DFT results

Bi2NiMnO6 (bismuth nickel manganese oxide) (R3) / r2SCAN+U / Curie temperature (Tc) 149 K / MFA critical temperature Tc 221 K / TCW 204 K / spin-wave bandwidth 102 meV / magnon stiffness constant D 87 meV Å² / exchange stiffness constant 1.5 pJ/m; vs experiment: Bi2NiMnO6 (C2): Curie temperature 140 K (bulk), Curie-Weiss temperature 140 K (roughly, from the magnetic susceptibility, on a polycrystal)
intermetallic Sc2AgGa3 (Fmmm) / r²SCAN / atomic volume 18 Å³ per atom
SrAlIO6 (P-31c) / r²SCAN / n-type DOS effective mass 0.69 m₀ / CB effective density of states at 300 K 1.4e+19 cm⁻³ / gap to the next-higher conduction band 0.26 eV / effective hole mass 9.2 m₀ / density of states effective mass of holes 18 m₀ / valence-band effective DOS at 300 K 2e+21 cm⁻³
hafnium nickel silicide Hf2Ni2Si3 (Cmcm) / r²SCAN / elastic stiffness constant C44 99.7 GPa / elastic stiffness constant C55 133 GPa / elastic stiffness constant C66 93.8 GPa
Ga1 S3 Si1 (P-31m), temperature: 300 / Boltzmann equation in the hybrid HSE06+D3 / direction-averaged lattice thermal conductivity κ_lat at 300 K from the HSE06 phonon BTE 4.27 W/(m K) / smallest eigenvalue of κ_lat (HSE06, phonon BTE, T = 300 K) 2.47 W/(m K) / lattice thermal conductivity anisotropy ratio κ_max/κ_min at 300 K (BTE, HSE06) 2.09 / mean relative phonon linewidth at 300 K (BTE, HSE06) 3.11 % / relative weight of the Wigner coherence term in κ_lat at 300 K (BTE with the HSE06 hybrid functional) 5.82 %
orthorhombic V2C(010)/tetragonal CuInS2(101) / r2SCAN+rVV10 / closest atomic contact across the interface 1.90 angstrom / interface dipole barrier -1.31 eV
intermetallic Ba4PdCuZn2 (P-6m2) / r2SCAN+rVV10 / energy above the convex hull 7 meV/atom / cohesive energy per atom 2.87 eV atom⁻¹ / theoretical density 4.83 g/cm³
tungsten nickel phosphide WNiP2 (P63/mmc), (0001) facet, top layer a half-occupied layer of Ni, then P / r²SCAN / perpendicular relaxation of the outermost nickel atoms away from the slab's central plane -0.26 angstrom
strontium calcium sulfide SrCa5S6 (C2/m), (010) facet, film 6.0 angstroms in thickness / HISS / calculated minimum direct band gap 2.639 eV
barium nickel cobalt oxide BaNiCo3O8 (R-3m) / r2SCAN+U / valence-band effective DOS at 300 K 2.7e+19 cm⁻³ / valence-band separation Ev1 − Ev2 within the VBM spin channel 0.71 eV / ΔE to VB top of opposite spin 1.08 eV
In1 S3 Si1 (P-31m), calculated at 600 K / r2SCAN+rVV10 / cutoff frequency for 50% of the phonon heat transport in 100 nm grains 43 cm^-1 / cutoff frequency for 90% of the phonon heat transport in 100 nm grains 118 cm^-1
NbMo3Mn8 (P3m1) / r²SCAN / average net Bader charge per Nb atom 0.82 e / average net Bader charge per Mo atom 0.04 e / average net Bader charge per Mn atom -0.12 e